| composition | volume of the unit cell, experimental |
|---|---|
| RbF (rock-salt, Fm-3m, 8 atoms per cell) | 181.3 Å³, or 22.67 Å³ per atom |
| Ba2NiWO6 (Fm-3m, Z = 4, diffraction) | 524.4 Å³, or 13.11 Å³ per atom |
| AgAsZn (cubic fluorite-like, F-43m, Z = 4) | 206.6 Å³, or 17.22 Å³ per atom |
| LiTaO3 (hexagonal, R3c, hexagonal axes, 30 atoms per cell, single crystal) | 316.3 Å³, or 10.54 Å³ per atom |